First-principles data

When LaCaSe<sub>2</sub> (I4<sub>1</sub>/amd, no. 141) is calculated with r2SCAN+rVV10, the DOS(E<sub>F</sub>) is 0.39 per eV per atom. When TiAgTlTe<sub>3</sub> (P2<sub>1</sub>/m, no. 11) is calculated with r2SCAN+rVV10, the Tl 6s electron count per atom (filled states) is 1.9, the barycentre of the filled part of the Tl 6s band referenced to the valence band edge E<sub>v</sub> is -5.43 eV, the Tl 6p electron count per atom (filled states) is 1.1, the Ag 4d electron count per atom (filled states) is 9.8, the barycentre of the filled part of the Ag 4d band referenced to the valence band edge E<sub>v</sub> is -4.97 eV and the Ti 3d electron count per atom (filled states) is 2.8. When Y2MnO2Se2 (P-4m2) is calculated with r2SCAN shifted to the HSE06 gap, the index of refraction at 589 nm for light polarized perpendicular to the c-axis is 2.55 and the refractive index along the c axis at 589 nm is 2.42. When Ag2HgI4 (I-4) is calculated with r2SCAN with spin–orbit coupling, the S<sub>a</sub> (undoped, 900 K) is -350 μV K⁻¹ and the intrinsic Seebeck coefficient along the c axis at 900 K is -248 μV K⁻¹. We ran DFT (LDA) on TiSc<sub>2</sub>Mg (P4/mmm, no. 123) and found that its lowest zone-centre optic mode frequency (negative when imaginary) is 147.0 cm⁻¹. When a cubic ZrIr<sub>3</sub> (111) contact on hexagonal molybdenum disulfide (0001) is calculated with r2SCAN+rVV10 with HSE06 band edges (remark: this method failed a lab check: a barrier's change between two metals on one substrate), the electron Schottky barrier is 0.474 eV and the hole Schottky barrier is 0.973 eV. When NpAlF<sub>6</sub> (Fm-3m, no. 225) is calculated with r2SCAN+U, the average QTAIM atomic volume of Al is 3.0 Å³, the average QTAIM atomic volume of Np is 20.4 Å³ and the average QTAIM atomic volume of F is 16.5 Å³. When AgPt<sub>6</sub>W (P4/mmm, no. 123) is calculated with DFT-r2SCAN, the W 5d projected DOS at the Fermi level (states/eV per W atom) is 0.66, the Pt 5d projected DOS at the Fermi level (states/eV per Pt atom) is 0.61 and the Ag 4d projected DOS at the Fermi level (states/eV per Ag atom) is 0.15. We ran r2SCAN with HSE06 band edges on Li<sub>Sr</sub> in SrBi<sub>6</sub>O<sub>20</sub>P<sub>4</sub> (P-1, no. 2) (defect formation energy minimized over growth conditions) (remark: further charges may be stable) and found that its defect formation energy of the 0 charge state for E<sub>F</sub> at the valence band edge is 1.41 eV and its defect formation energy of the -1 charge state for E<sub>F</sub> at the valence band edge is 2.24 eV. When Bi<sub>2</sub>Pd<sub>5</sub>Sr(001) surface (Immm, no. 71) (5.7 Å thick layer) is calculated with r2SCAN+SOC (remark: doubtful: it includes the strain energy of another functional's geometry), the surface energy per unit area is 0.90 J/m². When Al<sub>i</sub> in Al<sub>2</sub>GaSb<sub>3</sub> (Cc, no. 9) is calculated with DFT-HSE06 (remark: further charges may be stable), the donor level (+/0) above E<sub>v</sub> is 1.57 eV and the donor level (+/0) below E<sub>c</sub> is 0.02 eV. We ran r2SCAN with HSE06 band edges on V<sub>Rb</sub> in Ag<sub>4</sub>Rb<sub>2</sub>S<sub>3</sub> (C2/m, no. 12) (site multiplicity 4, Wyckoff letter i, coordinates 0.17, 0, 0.34) and found that its acceptor level (0/−) above E<sub>v</sub> is 0.03 eV and its acceptor level (0/−) below E<sub>c</sub> is 0.91 eV. When ZnCd<sub>4</sub>Se<sub>5</sub> (R3m, no. 160) is calculated with r2SCAN with spin–orbit coupling (remark: The undoped crystal's own electrons and holes change the coefficient by 10 μV/K or more up to 10¹⁸ per cm³ at 900 K, and the second set's often at heavier doping and lower temperature too. Those values hang on the gap, and on giving electrons and holes the same relaxation time. r2SCAN usually makes a gap too narrow. HSE06 gives these bands a gap of 1.45 eV), the σ<sub>a</sub>/τ (undoped, 600 K) is 0.00024 ×10¹⁸ per Ω m s, the σ<sub>a</sub>/τ (undoped, 900 K) is 0.011 ×10¹⁸ per Ω m s, the σ<sub>c</sub>/τ (undoped, 600 K) is 0.00021 ×10¹⁸ per Ω m s and the σ<sub>c</sub>/τ (undoped, 900 K) is 0.0099 ×10¹⁸ per Ω m s. We ran DD-RSH-CAM on PtSn<sub>2</sub>Se<sub>6</sub> (P-31m, no. 162) (+0.75% (0001) biaxial strain) and found that its calculated E<sub>g</sub> (direct) is 1.702 eV. When RuAsP (P2/m) is calculated with r2SCAN shifted to the HSE06 gap, the calculated optical absorption onset relative to E<sub>g</sub> is 0.86 eV, the direct optical absorption onset E<sub>onset</sub> at 10 μm⁻¹ is 1.99 eV, the α<sub>direct</sub> at λ = 589 nm is 19 per μm and the photovoltaic efficiency limit of a 0.5 μm film from direct optical transitions is 9.6 %. When Zr<sub>Y</sub> in AlY<sub>3</sub>O<sub>6</sub> (Cmc2<sub>1</sub>, no. 36) (Wyckoff site 4a, x = 0, y = 0.1, z = 0) is calculated with r2SCAN with HSE06 band edges (remark: further charges may be stable), the number of singly occupied orbitals in the +1 charge state is 0.00 and the number of singly occupied orbitals in the 0 charge state is 1. We ran r2SCAN+rVV10 on a film of monoclinic molybdenum dioxide (10-1) on orthorhombic TaVO<sub>5</sub> (100) and found that its shortest nearest-neighbor distance across the interface is 1.79 Å and its interface dipole potential step ΔV is -1.49 eV. We ran DFT-r2SCAN on Bi<sub>2</sub>Ti<sub>2</sub>CaO (P4/mmm, no. 123) and found that its shortest Ti–O distance is 2.03 Å, its shortest Ti–Bi distance is 2.97 Å and its shortest Ca–Bi distance is 3.44 Å. When NaZnO<sub>3</sub>H<sub>3</sub> (P4<sub>2</sub>bc, no. 106) is calculated with DFT-r2SCAN, the zz component of the Na electric-field-gradient tensor in its principal axis system is 0.69 ×10²¹ V/m², the η<sub>Q</sub>(Na) is 0.23, the magnitude of e²qQ/h at the Na site is 1.74 MHz, the highest pure quadrupole resonance frequency of sodium is 0.877 MHz, the zz component of the Zn electric-field-gradient tensor in its principal axis system is -3.46 ×10²¹ V/m² and the η<sub>Q</sub>(Zn) is 0.96. In experiments on W2CuLi2O8 (P-1), the ordered moment is 0.65 μB (for Cu, 1.5 K, neutron powder diffraction). We ran r2SCAN+U on W<sub>2</sub>CuLi<sub>2</sub>O<sub>8</sub> (P-1, no. 2) and found that its maximum atomic magnetic moment μ<sub>max</sub> is 0.73 μB, its J<sub>s</sub> is 0.00 T and its ferromagnetic stabilization energy relative to the lowest competing magnetic order is -1 meV per magnetic atom. We ran r2SCAN with hybrid band edges on the interface between a-Al<sub>0.8</sub>Si<sub>0.2</sub>O<sub>1.6</sub> and gallium nitride (remark: a learned potential made the glass) and found that its valence-band offset ΔE<sub>v</sub> (hole barrier) is 1.21 eV. We ran DFT-HSE06 on chalcopyrite SnZnN<sub>2</sub>(110) surface (outermost layer SnZnN2, subsurface SnZnN2, from the bulk band edges) and found that its conduction band minimum below the vacuum level is 4.91 eV. We ran DFT-r2SCAN on Pd<sub>6</sub>ZrSc(110) surface (Fm-3m, no. 225) and found that its work function is 4.14 eV. When HfGe<sub>2</sub>TiO<sub>8</sub> (Imm2, no. 44) is calculated with DFT-HSE06, the calculated VBM–CBM gap is 3.42 eV.